crystal & symmetry & case & method & remark & result & measured \\
\hline
triclinic Mo$_{2}$P$_{3}$O$_{12}$ & No. 2 & - & hybrid DFT (HSE06) & - & computed min. direct gap 1.68 eV & - \\
orthorhombic Mo$_{3}$Sr$_{4}$O$_{10}$ & No. 71 & - & r²SCAN+U & - & electronic DOS at the Fermi energy 0.12 per eV per atom & - \\
BaSrGe4 & Immm & - & DFT (r2SCAN) & - & electronic DOS at the Fermi energy 0.40 per eV per atom & - \\
(01$\bar{1}$2) rhombohedral Sn$_{4}$AuNi$_{2}$ surface & No. 166 & Sn-terminated, with NiSn beneath & DFT (r2SCAN) & - & surface energy σ 1.03 J/m2 & - \\
orthorhombic ScTe$_{2}$ & No. 63 & - & r²SCAN+rVV10 & - & V$_{zz}$ at the Sc nucleus -0.63 ×10²¹ V/m²; η$_{Q}$(Sc) 0.71; Sc quadrupolar coupling constant C$_{Q}$ (absolute value) 3.36 MHz; highest-frequency Sc NQR line 0.681 MHz & - \\
tetragonal AcCsF$_{4}$ & No. 123 & uniaxial strain ε = +2% along [001] & PBEsol+SOC & - & strain energy 1.661 meV per atom; σ$_{uniaxial}$ (tensile > 0) 1.295 GPa & - \\
oP$_{10}$-CrB$_{4}$(100)/trigonal Nd$_{2}$O$_{2}$Se(01$\bar{1}$1) junction & - & - & r²SCAN+rVV10 & this method failed a lab check: work of separation & W$_{sep}$ 1.83 J/m2 & - \\
monoclinic NiCe$_{2}$S$_{4}$ & No. 11 & - & DFT (r2SCAN) & - & V$_{zz}$ at the Ni nucleus -7.31 ×10²¹ V/m²; η$_{Q}$(Ni) 0.41; Ni quadrupolar coupling constant C$_{Q}$ (absolute value) 28.6 MHz; highest-frequency Ni NQR line 14.7 MHz & - \\
YRuH5 & Immm & 99Ru Mössbauer spectrum & DFT (r2SCAN) & - & Ru isomer shift relative to Ru metal -0.24 mm/s; Ru quadrupole coupling constant 2.01 mm/s; V$_{zz}$ at the Ru nucleus 26.0 ×10²¹ V/m²; η$_{Q}$(Ru) 0.24 & - \\
(11$\bar{2}$0) AlB2-type Zn$_{2}$Sc surface & - & 4.3 Å thin film & hybrid DFT (HSE06) & doubtful: it includes the strain energy of another functional's geometry & surface energy σ 1.40 J/m2 & - \\
BeCdHgTe3 & Cm & - & PET-MAD-S 1.6 (machine-learned potential) & without LO-TO splitting & ω$_{max}$(Γ) 426 1/cm & - \\
tetragonal Mn$_{2}$MgO$_{4}$ & No. 88 & - & r²SCAN+U & - & C16 1.9 GPa & - \\
orthorhombic GaLa & No. 19 & - & DFT (r2SCAN) & - & mean Bader atomic volume of lanthanum 26.0 Å^3; mean Bader atomic volume of gallium 27.4 Å^3 & - \\
Sr5CaAl2O8F2 & Fmm2 & Ho on Ca's site & r²SCAN with HSE06 band edges & further charges may be stable & emission FWHM at 300 K for hole capture in charge state 0 0.65 eV & - \\
monoclinic Pb$_{2}$Li$_{2}$S$_{3}$ & No. 12 & - & hybrid DFT (HSE06) & - & computed band gap 1.45 eV & - \\
rhombohedral In$_{7}$Te$_{10}$ & No. 155 & interstitial lithium (Li$_{\mathrm{i}}$) & r²SCAN+rVV10, against HSE06's band edges & - & donor level below the CBM 0.39 eV; acceptor ionization energy ΔE$_{A}$ from the valence band edge 1.33 eV; distance of the deepest charge transition level from the closer band edge 0.39 eV & - \\
Ag2BeSnS4 & I-4 & - & r²SCAN + SOC & - & intrinsic S at 900 K -579 μV K⁻¹ & - \\
cubic NSe$_{2}$ & No. 204 & - & r²SCAN+D3(BJ) & - & lowest optical phonon frequency at Γ (imaginary shown as negative) -27.71 1/cm & - \\
orthorhombic NbCuS$_{3}$ & No. 63 & - & DFT (r2SCAN) & - & Nb quadrupolar coupling constant C$_{Q}$ (absolute value) 20.9 MHz; highest-frequency Nb NQR line 3.36 MHz & - \\
orthorhombic TiW$_{3}$C$_{4}$ & No. 35 & - & DFT-PBEsol & - & electronic DOS in a window of about ±0.2 eV centered on the Fermi energy 0.614 states/eV per atom & - \\
Laves phase Fe$_{3}$U$_{2}$Ge & No. 194 & - & DFT (r2SCAN) & - & plasma frequency ω$_{p}$ 2.28 eV; rms Fermi velocity ⟨v_F²⟩^(1/2) 1.69 ×10⁵ m/s; figure of merit ρ$_{0λ}$ 18.8 ×10⁻¹⁶ Ω m²; smallest principal plasma frequency 1.99 eV; maximum plasma frequency 2.76 eV; ρ × λ (best axis) 14.4 ×10⁻¹⁶ Ω m² & - \\
1T-TiSe$_{2}$ & - & - & DFT-PBEsol & - & polycrystalline shear modulus G 25.9 GPa; isotropic modulus of elasticity E 62.7 GPa; Poisson coefficient ν in the isotropic approximation 0.209; elastic stiffness c11 115 GPa; elastic stiffness c12 25.7 GPa; elastic stiffness c13 14.1 GPa & C11 = 120 GPa (trigonal, single crystal, inelastic neutron scattering), C12 = 42 GPa \\
tetragonal AgCu$_{3}$Ca$_{2}$As$_{4}$ & No. 115 & - & DFT (r2SCAN) & - & V$_{zz}$ at the Ca nucleus 0.96 ×10²¹ V/m²; η$_{Q}$(Ca) 0.04; Ca quadrupolar coupling constant C$_{Q}$ (absolute value) 0.950 MHz; highest-frequency Ca NQR line 0.204 MHz; V$_{zz}$ at the Ag nucleus -0.97 ×10²¹ V/m²; η$_{Q}$(Ag) 0.00 & - \\
orthorhombic PbH$_{4}$Se & No. 63 & - & r²SCAN shifted to the HSE06 gap + SOC & - & computed energy difference ΔE (absorption onset minus band gap) 0.12 eV; direct absorption onset at α = 10 μm⁻¹ 2.35 eV; direct absorption coefficient at 589 nm 0.00 per μm; ideal solar cell efficiency for a 0.5 μm thick absorber with direct absorption only 15.8 % & - \\